Calculated properties

orthorhombic K<sub>3</sub>SbS<sub>4</sub>; HSE06; V/N 30 Å³ per atom; vs measured: volume = 29.12 Å³/atom (diffraction)
FeZn (P4/mmm, No. 123); r2SCAN; V/N 13 Å³ per atom
C9H14N4O4 (P21); r2SCAN+rVV10; V/N 8 Å³ per atom
Ga<sub>4</sub>SeS<sub>3</sub> (C2/m, No. 12); rVV10; V/N 23 Å³ per atom
sphalerite (ZnS); vdW-DF3-opt2; V/N 20 Å³ per atom; vs measured: volume = 19.78 Å³/atom (diffraction)
cubic perovskite KTaO<sub>3</sub>, uniaxial [111] strain of +1%; PBEsol; V/N 13 Å³ per atom; vs measured: unstrained KTaO3 (Pm-3m): volume = 12.69 Å³/atom (298 K, diffraction)
La<sub>4</sub>InAl<sub>3</sub> (R-3m, No. 166); r2SCAN; V/N 29 Å³ per atom
CrV2O6 (P-1); r2SCAN+U; V/N 13 Å³ per atom